Computed values

We ran r²SCAN+rVV10 on monoclinic PaHoS<sub>4</sub> (P2/m) and found that its V/N is 26.5 Å3/atom. We ran PET-OMAD-S (machine-learned potential) on trigonal InB<sub>3</sub>N<sub>3</sub>As (P3m1) and found that its V/N is 12.4 Å3/atom. We ran DFT (LDA) on tetragonal NbTiHfGe (P4mm) and found that its V/N is 16.7 Å3/atom. When monoclinic BiCdInBr<sub>2</sub>Cl<sub>4</sub> (C2) is calculated with DFT-r2SCAN, the V/N is 33.3 Å3/atom. As measured, LiBeSb (P63mc) has a volume of 16.78 Å³/atom (diffraction). We ran DFT-r2SCAN on LiBeSb (P63mc) and found that its V/N is 17.0 Å3/atom. We ran DFT-PBEsol on tetragonal PtMg<sub>2</sub>SrGe (I4mm) and found that its V/N is 22.1 Å3/atom. In experiments on Se (P21/c) at ambient pressure, the volume is 29.81 Å³/atom (299 K, diffraction). We ran r²SCAN+D3(BJ) on Se (C2/m) (at 1 GPa) and found that its V/N is 27.2 Å3/atom. When a random alloy of BaIr<sub>0.75</sub>Rh<sub>0.25</sub>In<sub>2</sub> (Cmcm) is calculated with DFT-r2SCAN, the V/N is 26.3 Å3/atom. Experiment gives Tl6SI4 (P4/mnc) a volume of 36.69 Å³/atom (293 K, diffraction). When Tl6SI4 (P4/mnc) is calculated with r²SCAN+D4, the V/N is 39.1 Å3/atom. When trigonal Na<sub>2</sub>Rb<sub>3</sub>CsP<sub>2</sub> (P3m1) is calculated with DFT-PBEsol, the V/N is 34.0 Å3/atom. When TlCuO (Pnma) is calculated with r²SCAN+U, the V/N is 20.0 Å3/atom. We ran r²SCAN+D3(BJ) on monoclinic C<sub>3</sub>H<sub>5</sub>AuClN (P2<sub>1</sub>/m) and found that its V/N is 12.0 Å3/atom. When tetragonal YTe<sub>2</sub> (P4/nmm) is calculated with r²SCAN+rVV10, the V/N is 28.9 Å3/atom. When triclinic NbSb<sub>2</sub>O<sub>5</sub>Cl (P-1) is calculated with r²SCAN+D4, the V/N is 15.8 Å3/atom. Experimentally, unstrained CoKO2 (P4/nmm) has a volume of 14.36 Å³/atom (diffraction). When tetragonal CoKO<sub>2</sub> (P4/nmm) ((001) in-plane biaxial strain of +2%) is calculated with B3LYP (remark: not the ground state), the V/N is 15.3 Å3/atom. When CsRb4Zn3F12 (Im-3m) is calculated with DFT-r2SCAN, the V/N is 16.9 Å3/atom. We ran DFT-r2SCAN on tetragonal Ni<sub>12</sub>MnGe<sub>3</sub> (P4/mmm) and found that its V/N is 11.1 Å3/atom. We ran r²SCAN+rVV10 on C13H13ClN2O3 (P21) and found that its V/N is 9.7 Å3/atom. When tetragonal In<sub>2</sub>AgSbS<sub>2</sub> (I-4m2) is calculated with DFT-PBEsol, the V/N is 27.2 Å3/atom. When Cs5P5Se12 (P-4) is measured, the volume is 33.46 Å³/atom (292 K, diffraction). When tetragonal Cs<sub>5</sub>P<sub>5</sub>Se<sub>12</sub> (P-4) is calculated with r²SCAN+D3, the V/N is 33.2 Å3/atom. We ran PET-MAD-S 1.6 (machine-learned potential) on tetragonal Al<sub>3</sub>In<sub>5</sub>Ba<sub>2</sub> (P-4m2) (external pressure of 2 GPa) and found that its V/N is 26.4 Å3/atom. In the lab, VO2 (P21/c) shows a volume of 9.84 Å³/atom (diffraction). When monoclinic vanadium dioxide (VO<sub>2</sub>) (C2/c) is calculated with r²SCAN+U, the V/N is 11.3 Å3/atom. When orthorhombic RhCuMo<sub>2</sub> (Pmm2) is calculated with PET-OMat-S (machine-learned potential), the V/N is 14.3 Å3/atom. We ran HSEsol on monoclinic Ta<sub>2</sub>Cu<sub>3</sub>Tl<sub>3</sub>S<sub>8</sub> (C2) and found that its V/N is 24.5 Å3/atom.